DFT results

r²SCAN+U run on Ac1 Fe1 O6 Po1 (space group P-31c) finished: atomic volume = 15.0 Å^3/atom
r²SCAN run on Ca-Mg-Cu compound CaMgCu2 (space group Pnma) finished: PDOS(EF) of calcium 3d orbitals per eV per atom of Ca = 0.43, PDOS(EF) of copper 3d orbitals per eV per atom of Cu = 0.062
r²SCAN run on Ag1 O7 Se2 Ta1 (space group Cmcm) finished: r2SCAN gap without SOC = 2.52 eV [experiment: band gap 3.55 eV (powder, 295 K, diffuse reflectance)]
r²SCAN run on CoAuInSb (cobalt gold indium antimonide) (space group Pmn2_1) finished: atomic volume = 19.7 Å^3/atom
r²SCAN+rVV10 run on La-Ru-Bi compound La3RuBi (space group Pm) finished: Fermi-level DOS including spin-orbit effects = 0.69 per eV per atom
r²SCAN run on Ba1 Ca1 In1 Te4 Y1 (space group P2/m), temperature: 300 finished: c-axis lattice thermal conductivity at 300 K from the Boltzmann transport equation with r2SCAN = 0.80 W/(m K)
HSE06+SOC run on S4 Se1 Te2 Y4 (space group C2/m), electrons in the conduction band finished: Seebeck coefficient at 900 K and a carrier concentration of 1e+18 cm⁻³ = -725 uV/K, Seebeck coefficient at 900 K and a carrier concentration of 1e+19 cm⁻³ = -527 uV/K, Seebeck coefficient at 900 K and a carrier concentration of 1e+20 cm⁻³ = -329 uV/K, Seebeck coefficient at 900 K and a carrier concentration of 1e+21 cm⁻³ = -129 uV/K
r²SCAN+rVV10 run on Bi2Se3 (0001) with a Pd (111) overlayer (remark: this method failed a lab check: work of separation) finished: ideal work of separation (W_sep) = 1.46 J/m^2
r²SCAN run on beta-Si3N4 (space group P6_3/m), C dopant on a Si site paired with a Mg dopant on a Si site (remark: some electrons of C_Si–Mg_Si(-4) may be the host's own; C_Si–Mg_Si(-4) may not be converged) finished: transition level ε(4−/2−) measured from the VBM = 4.35 eV
r²SCAN run on CaAgRhF6 (space group P42nm) (remark: signs depend on the cell's orientation) finished: ionic contribution to the Pockels coefficient r13 = 0.21 pm/V, ionic contribution to the Pockels coefficient r51 = -0.08 pm/V, ionic contribution to the Pockels coefficient r33 = 0.05 pm/V
r²SCAN run on CrPt4RhP (chromium platinum rhodium phosphide) (space group P4/mmm) finished: heat of formation = -0.38 eV per atom
r²SCAN run on Pd6Au2Zn (space group C2/m) finished: shear elastic modulus = 46.2 GPa, Young's modulus of elasticity = 127 GPa, Poisson's ratio = 0.38, ρ_calc = 13.2 g/cm^3, bulk modulus = 172 GPa, Ranganathan–Ostoja-Starzewski anisotropy index = 1.4
r²SCAN run on In4Bi3Sb (space group P-43m) finished: ρ_calc = 6.647 g/cm^3, average nearest-neighbor distance = 2.885 angstrom, lattice constant a = 6.707 angstrom, average bond length from Sb to its 4 closest atoms = 2.864 angstrom, average bond length from Bi to its 4 closest atoms = 2.918 angstrom
r²SCAN+rVV10 run on SrFI/BiITe vdW heterojunction finished: interface binding energy = 9.45 meV Å⁻², interfacial distance = 3.82 angstrom, interface dipole energy = -0.0615 eV
r²SCAN run on Mg14CdZnO16 (space group P4/mmm) finished: distance between the nearest magnesium and oxygen atoms = 2.00 angstrom, distance between the nearest cadmium and oxygen atoms = 2.13 angstrom, distance between the nearest zinc and oxygen atoms = 2.13 angstrom
r²SCAN run on Li5Ho6CuO12 (space group P21/m) finished: atomic volume = 12.3 Å^3/atom